{"compound": "NiMnVO₅", "space_group": "C2/c", "method": "PBE+U", "remark": "the magnetic order is undecided", "maximum local magnetic moment [μ_B]": 3.48, "spontaneous magnetization [T]": 0.47, "ferromagnetic stabilization energy relative to the lowest competing magnetic order [meV per magnetic atom]": -2}
{"compound": "AgAuTe₄", "space_group": "P2/c", "method": "HSE06 hybrid DFT", "theoretical bandgap energy [eV]": 0.08, "lab value": "band gap 0 eV (metallic, no gap)"}
{"compound": "RbSnCl2F", "space_group": "Cm", "method": "r2SCAN meta-GGA", "formation energy from the elements [eV atom⁻¹]": -1.96}
{"compound": "YBiSSe2", "space_group": "R3m", "system": "sheet, 3 layers", "method": "DFT-LDA", "energy of cleavage [J/m^2]": 0.41}